Calculated properties

- intermetallic Ag3Pb (Pm-3m, No. 221): GGA-PBE bulk modulus B0 67 GPa
- zinc-blende CdTe (F-43m), at 1.5 GPa: GGA-PBEsol bulk modulus B0 48 GPa [experiment: CdTe (zincblende, F-43m): bulk modulus 42 GPa (powder, high-pressure XRD)]
- gallium aluminum phosphide (GaAlP2) (P-4m2, No. 115), (001)-plane biaxial strain: +2%: GGA-PBEsol bulk modulus B0 79 GPa
- indium gallium nitride (InGaN2) (P-4m2, No. 115), (110)-plane biaxial strain: -1%: GGA-PBEsol bulk modulus B0 164 GPa
- WC-type tantalum carbide: GGA-PBEsol bulk modulus B0 311 GPa [experiment: TaC (Fm-3m): bulk modulus 330 GPa]
- B2 ZrRu: PET-OMat-S (machine-learned potential) bulk modulus B0 180 GPa
- B1 zirconium nitride, at a pressure of 5 GPa: GGA-PBEsol bulk modulus B0 292 GPa [experiment: ZrN (Fm-3m) at ambient pressure: bulk modulus 248 GPa]
- mercuric subsulfate (Cm, No. 8): r2SCAN+rVV10 bulk modulus B0 67 GPa
- Al3NAs2 (I-4m2, No. 119): PET-OMAD-S (machine-learned potential) bulk modulus B0 91 GPa
- niobium boride (NbB3) (P6/mmm, No. 191): r²SCAN bulk modulus B0 245 GPa
- neodymium rhenium boride (Nd3Re2B10) (P2/m, No. 10): GGA-PBE bulk modulus B0 194 GPa
- Nowotny–Juza lithium zinc nitride: GGA-PBEsol bulk modulus B0 126 GPa
- In3P2As (I-4m2, No. 119): GGA-PBEsol bulk modulus B0 63 GPa
- ZrSiC2 (R3m): PET-OMat-S (machine-learned potential) (remark: doubtful: the cell is unstable against strain in DFT) bulk modulus B0 153 GPa
- intermetallic LuRu (Pm-3m, No. 221): r²SCAN bulk modulus B0 136 GPa
- intermetallic Sr2HgPb (Fm-3m, No. 225): r2SCAN+rVV10 bulk modulus B0 34 GPa
- TbSc4S5 (I4/m): GGA-PBEsol bulk modulus B0 109 GPa
- half-Heusler yttrium platinum antimonide: GGA-PBEsol bulk modulus B0 111 GPa
- gadolinium tungsten phosphide (GdWP) (P-62m, No. 189): r²SCAN bulk modulus B0 142 GPa
- hafnium platinum silicide (HfPtSi) (F-43m, No. 216): PET-OMat-S (machine-learned potential) bulk modulus B0 178 GPa
- intermetallic NbRu2Al (Fm-3m, No. 225), at a pressure of 9 GPa: PET-OMAD-S (machine-learned potential) bulk modulus B0 269 GPa
- nickel zinc boride (Ni6Zn2B) (P-3m1, No. 164): r²SCAN bulk modulus B0 192 GPa
- Ti2ON (I41/amd): r²SCAN bulk modulus B0 240 GPa
- manganese bismuth telluride (R-3m, No. 166): r2SCAN+rVV10 bulk modulus B0 32 GPa
- calcium hydride (Fm-3m, No. 225): PET-OMAD-S (machine-learned potential) bulk modulus B0 46 GPa
- titanium aluminide (P2/m, No. 10): GGA-PBEsol bulk modulus B0 118 GPa [experiment: TiAl (γ, P4/mmm): bulk modulus 111 GPa]
- rutile SnO2 (P42/mnm), -0.8% biaxial strain in the (001) plane: GGA-PBEsol bulk modulus B0 201 GPa [experiment: unstrained SnO2 (rutile, P42/mnm): bulk modulus 211.73 GPa (298 K, isothermal, Hill average from single-crystal constants, ultrasonic pulse)]
- sodium mercury arsenide (Na4HgAs2) (R-3m, No. 166): GGA-PBEsol bulk modulus B0 22 GPa
- CdBeSSe (P3m1, No. 156): PET-OMat-S (machine-learned potential) bulk modulus B0 59 GPa
- intermetallic K2TlBi (Fm-3m, No. 225): r2SCAN+rVV10 bulk modulus B0 19 GPa
- B2 cesium chloride, at a pressure of 6 GPa: PET-OMAD-S (machine-learned potential) bulk modulus B0 47 GPa [experiment: CsCl (CsCl type, Pm-3m) at ambient pressure: bulk modulus 18.2 GPa (300 K, adiabatic)]
- In2AlN2As (I-4m2, No. 119): PET-OMAD-S (machine-learned potential) bulk modulus B0 111 GPa